Simulation summary

compound & symmetry & system & method & remark & result & measured \\
\hline
ZnCr2Se4 & Fd-3m & - & r²SCAN+rVV10 & - & calculated band gap 0.6 eV & band gap = 1.3 eV (295 K, optical) \\
Cs$_2$Na$_3$LiSbAs & Pm & - & HSE06 hybrid DFT & - & lowest optical phonon at the zone centre (negative if imaginary) 29.13 cm⁻¹ & - \\
tetragonal BaPdSiGe₂ & I4mm, #107 & - & DFT (PBEsol) & - & lowest optical phonon at the zone centre (negative if imaginary) 110.5 cm⁻¹ & - \\
Ga$_2$Al$_4$P$_5$As & P3m1 & - & evGW@r²SCAN & - & calculated band gap 2.2 eV & - \\
CdZnAs$_4$ & P4$_1$ & - & HSE06 hybrid DFT & - & calculated band gap 1.6 eV & - \\
C$_{12}$H$_{26}$O$_2$ & P2$_1$/c & - & r²SCAN+rVV10 & - & mean Bader charge (C) 0.11 e; mean Bader charge (H) 0.04 e; mean Bader charge (O) -1.20 e & - \\
Ca$_3$MgFe$_2$(CO$_3$)$_6$ & P$\bar{1}$ & at a temperature of 300 K & r²SCAN+U & - & frequency below which heat is carried (50%) 82 cm-1; frequency below which heat is carried (90%) 184 cm-1 & - \\
Rh$_2$Pt$_3$Cu & P4/mmm & - & r2SCAN meta-GGA & - & states at Fermi level with spin-orbit coupling 1.10 per eV per atom; cohesive energy with spin-orbit coupling 5.04 eV/atom & - \\
Sn$_3$Si$_7$ & I$\bar{4}$m2 & constrained to the Ge$_3$Si$_7$ lattice & DFT (PBEsol) & - & lowest optical phonon at the zone centre (negative if imaginary) -41.50 cm⁻¹ & - \\
arsenic(II) sulfide & Pbcn & interstitial hydrogen & r²SCAN+rVV10, against HSE06's band edges & - & defect's deepest level, from the nearer band edge 0.40 eV; defect's donor level, below the conduction-band bottom 0.40 eV; defect's acceptor level, above the valence-band top 0.81 eV; formation energy of interstitial H⁺ at the valence-band top 0.67 eV & - \\
Ba5WN5 & C2/m & - & r²SCAN+rVV10 & - & nearest neighbours (W–N) 1.87 Å; nearest neighbours (Ba–N) 2.65 Å & - \\
NaBi$_2$InSe$_4$ & R$\bar{3}$m & - & r²SCAN+rVV10 & - & bulk modulus 42 GPa & - \\
LuZrSbO$_6$ & P312 & - & vdW-DF-C09 & doubtful & hole mass (harmonic mean over directions) 1.321 m_e & - \\
Y$_4$Hf$_3$Zr$_3$O$_{18}$ & Cm & under an applied pressure of 2.5 GPa & DFT (PBEsol) & - & electron effective mass 0.89 electron masses & - \\
cubic TmMg(110)/cubic FeRh(110) & - & - & r²SCAN+rVV10 & - & work of separation 3.51 J/m²; shortest distance across 2.55 Å; contact potential -0.964 eV & - \\
BaMg$_3$Sn$_2$ & C2/m & - & r2SCAN meta-GGA & - & vibrational free energy (50 K) 25 meV/atom; vibrational free energy (100 K) 19 meV/atom; vibrational free energy (200 K) -5 meV/atom; vibrational free energy (298 K) -40 meV/atom; vibrational free energy (600 K) -191 meV/atom; vibrational free energy (1000 K) -452 meV/atom & - \\
Pd$_3$(AsO$_4$)$_2$ & P$\bar{1}$ & - & r2SCAN meta-GGA & - & mean phonon frequency (Pd) 190 cm-1; mean phonon frequency (As) 315 cm-1; mean phonon frequency (O) 472 cm-1 & - \\
Zr$_4$SnTe$_5$ & C2/m & - & r²SCAN+rVV10 & - & electrons per atom (filled shells, Zr 4d) 3.0; band centre from the Fermi level (filled shells, Zr 4d) -2.84 eV; electrons per atom (filled shells, Sn 5s) 1.4; band centre from the Fermi level (filled shells, Sn 5s) -8.24 eV; electrons per atom (filled shells, Sn 5p) 3.1; band centre from the Fermi level (filled shells, Sn 5p) -2.76 eV & - \\
KC & P$\bar{6}$2m & - & HSE06+BSE & - & binding energy of the lowest direct exciton 1.618 eV; refractive index at 589 nm with excitons 1.792 & - \\
CaSc$_2$Ni$_9$ & R$\bar{3}$m & - & r2SCAN meta-GGA & - & resistivity times mean free path along worst axis 21.2 ×10⁻¹⁶ Ω m²; spin polarisation of current 1 % & - \\
NbV$_4$W$_5$ & P4/mmm & - & r2SCAN meta-GGA & - & interband ε2 (3 eV) 20; interband ε2 (5 eV) 23 & - \\
BaTeS$_3$ & Pnma & barium-on-tellurium antisite, under the most favorable growth conditions for the defect & r²SCAN+rVV10 with HSE06 band edges & further charges may be stable & formation energy with Fermi level at valence band top (charge +4) -0.02 eV; formation energy with Fermi level at valence band top (charge +2) 0.39 eV; formation energy with Fermi level at valence band top (charge +1) 1.75 eV; formation energy with Fermi level at valence band top (charge 0) 2.53 eV; formation energy with Fermi level at valence band top (charge -2) 5.33 eV & - \\
SnGeTe$_2$ & R3m & indium substitutional on tin, under the most favorable growth conditions for the defect & r²SCAN+rVV10 with HSE06 band edges & - & formation energy with Fermi level at valence band top (charge 0) 0.41 eV; formation energy with Fermi level at valence band top (charge -1) 0.41 eV & - \\
Zr$_3$IrPt$_2$Al$_3$ & P$\bar{6}$2m & - & r2SCAN meta-GGA & - & field gradient Vzz (Zr) -3.72 ×10²¹ V/m²; field gradient's asymmetry (Zr) 0.70; quadrupole coupling size (Zr) 15.8 MHz; highest NQR line (Zr) 4.40 MHz; field gradient Vzz (Al) -1.38 ×10²¹ V/m²; field gradient's asymmetry (Al) 0.72 & - \\
Co$_5$Ni$_4$ & I4/mmm & - & r2SCAN meta-GGA & metallic, and in good metals electrons carry most of the heat & electronic thermal conductivity by Wiedemann Franz at 300 K (PBEsol) 350 W/(m K); bulk over shear modulus 2.23; longitudinal sound speed 6.22 km/s; transverse sound speed 3.29 km/s; mean sound speed 3.68 km/s; Debye temperature 499 K; minimum lattice thermal conductivity 1.5 W/(m K) & - \\
cerium fluorosulfide & P4/nmm & - & r²SCAN+U and PBEsol+U & - & electronic permittivity 6.00; ionic permittivity 13.5; refractive index 2.45; birefringence 0.326; reflectance below the gap 0.177; electronic polarisability 8.32 Å³ per formula unit & refractive index = 2.03 (at 589 nm, middle principal value) \\
CuGaSeS & I212121 & Ga vacancy, in the growth that favours it most & r²SCAN with HSE06 band edges & further charges may be stable & formation energy with Fermi level in mid gap 1.68 eV & - \\
orthorhombic disilicon dinitride oxide & - & iron diffusing interstitially, doubly positive, unpaired electrons: 4 & RPA+ on HSE06's orbitals & this method missed its lab check & migration barrier (along [0 0 1]) 0.74 eV & - \\
CrTcOF$_5$ & P2/c & - & r²SCAN+U & - & volume 12 Å³ per atom & - \\
ScPtP & P2$_1$/m & - & r2SCAN meta-GGA & - & unscreened plasma energy of free electrons 1.86 eV; least unscreened plasma energy over polarisations 1.42 eV; lowest plasmon 19.35 eV; sunlight absorbed by an opaque piece 53 %; daylight through a 10 nm film 21 %; width of hyperbolic range 0.00 eV & - \\
LaZnFeSnO$_6$ & Pc & - & r²SCAN+U & - & elastic constant (C46) -6.6 GPa & - \\
PdCrO2 & R-3m & - & rev-vdW-DF2 & in its own antiferromagnetic order & magnetic moment 0.0 μB per atom & - \\